First-principles data

At the PBEsol level, SiGe (Pmma) (-1.5% biaxial strain in the (001) plane) shows a Hill shear modulus of 56.95 GPa, a VRH Young's modulus of 140.6 GPa, an E_strained − E_unstrained of 4.673 meV atom⁻¹, an avg. in-plane stress (+ = tension) of -2.374 GPa, a Poisson's ratio from the Hill-averaged bulk and shear moduli of 0.234 and a polycrystalline longitudinal sound velocity of 6.400 km/s.
According to PET-OMAD-S (machine-learned potential), ScAlRh2 (P4/mmm) has a Hill shear modulus of 77.69 GPa, a VRH Young's modulus of 201.7 GPa, a frequency of the highest optical mode at Γ in the computed cell of 307.2 1/cm, a Poisson's ratio from the Hill-averaged bulk and shear moduli of 0.298, a polycrystalline longitudinal sound velocity of 5.836 km/s and a polycrystalline transverse sound velocity of 3.130 km/s.
At the PET-OMAD-S (machine-learned potential) level, Pb2MgS2Se (P-3m1) shows a Hill shear modulus of 30.12 GPa, a VRH Young's modulus of 76.94 GPa, a stiffness matrix element C11 of 86.16 GPa, a stiffness matrix element C12 of 36.25 GPa, a stiffness matrix element C13 of 43.99 GPa and a stiffness matrix element C33 of 100.9 GPa.
According to PET-OMAD-S (machine-learned potential), B19 AuCd (Pmma) has a Hill shear modulus of 23.99 GPa, a VRH Young's modulus of 67.06 GPa, a frequency of the highest optical mode at Γ in the computed cell of 153.8 1/cm, a Poisson's ratio from the Hill-averaged bulk and shear moduli of 0.397, a polycrystalline longitudinal sound velocity of 3.155 km/s and a polycrystalline transverse sound velocity of 1.302 km/s.
According to PET-MAD-S 1.6 (machine-learned potential), YGaN2 (P-4m2) has a Hill shear modulus of 42.76 GPa, a VRH Young's modulus of 116.4 GPa, a stiffness matrix element C11 of 237.0 GPa, a stiffness matrix element C12 of 69.45 GPa, a stiffness matrix element C13 of 123.2 GPa and a stiffness matrix element C33 of 158.1 GPa.
According to SevenNet-0 (machine-learned potential), BN (F-43m) has a Hill shear modulus of 237.9 GPa, a VRH Young's modulus of 588.8 GPa, a stiffness matrix element C11 of 585.8 GPa, a stiffness matrix element C12 of 268.0 GPa, a stiffness matrix element C44 of 311.8 GPa and a Poisson's ratio from the Hill-averaged bulk and shear moduli of 0.238. In the lab, it shows a shear modulus of 409 GPa (cubic, isotropic average), a Young's modulus of 850 GPa (cubic, polycrystal, bulk, 100 nm indent depth, nanoindentation), a C11 of 820 GPa, a C12 of 190 GPa, a C44 of 480 GPa and a Poisson's ratio of 0.12 (cubic, polycrystal, 298 K).
At the SevenNet-0+D3(BJ) (machine-learned potential) level, CdHfO3 (R3c) shows a Hill shear modulus of 69.88 GPa, a VRH Young's modulus of 184.4 GPa, a stiffness matrix element C11 of 292.3 GPa, a stiffness matrix element C12 of 148.4 GPa, a stiffness matrix element C13 of 120.0 GPa and a stiffness matrix element C33 of 207.2 GPa.
At the PET-OMAD-S (machine-learned potential) level, NaI (Fm-3m) shows a Hill shear modulus of 8.70 GPa, a VRH Young's modulus of 21.97 GPa, a stiffness matrix element C11 of 33.77 GPa, a stiffness matrix element C12 of 6.21 GPa, a stiffness matrix element C44 of 6.34 GPa and a frequency of the highest optical mode at Γ in the computed cell of 120.2 1/cm. Experiment gives it a shear modulus of 8.5 GPa (cubic, polycrystal, 293 K), a Young's modulus of 22 GPa, a C11 of 30.25 GPa, a C12 of 9.12 GPa (300 K) and a C44 of 7.34 GPa (rocksalt).
At the PET-OMAD-S (machine-learned potential) level, ZrNi2Si2 (Fmmm) shows a Hill shear modulus of 67.17 GPa, a VRH Young's modulus of 177.8 GPa, a Poisson's ratio from the Hill-averaged bulk and shear moduli of 0.323, a polycrystalline longitudinal sound velocity of 6.264 km/s, a polycrystalline transverse sound velocity of 3.202 km/s and an elastic Debye temperature θ_D of 449.4 K.
At the rigid-ion Morse (force field) level, BaSrZrSnO6 (Pmm2) (superlattice, 2/2 stacking) shows a Hill shear modulus of 95.03 GPa, a VRH Young's modulus of 239.5 GPa, a Poisson's ratio from the Hill-averaged bulk and shear moduli of 0.260, a polycrystalline longitudinal sound velocity of 6.867 km/s, a polycrystalline transverse sound velocity of 3.909 km/s and an elastic Debye temperature θ_D of 534.5 K.
At the PET-OMAD-S (machine-learned potential) level, AlB2-type MgB2 (P6/mmm) shows a Hill shear modulus of 121.8 GPa, a VRH Young's modulus of 288.7 GPa, a stiffness matrix element C11 of 442.8 GPa, a stiffness matrix element C12 of 77.43 GPa, a stiffness matrix element C13 of 16.32 GPa and a stiffness matrix element C33 of 305.4 GPa. In experiments on MgB2 (P6/mmm), the shear modulus is 115.3 GPa (ceramic, resonant ultrasound spectroscopy) and the Young's modulus is 273.5 GPa (ceramic, resonant ultrasound spectroscopy).
At the PET-OMat-S (machine-learned potential) level, Hf2CuAl (P4/mmm) (constrained to the Ti2CuAl lattice) shows a Hill shear modulus of 73.02 GPa, a VRH Young's modulus of 196.1 GPa, a stiffness matrix element C11 of 267.6 GPa, a stiffness matrix element C12 of 192.4 GPa, a stiffness matrix element C13 of 173.0 GPa and a stiffness matrix element C33 of 262.7 GPa.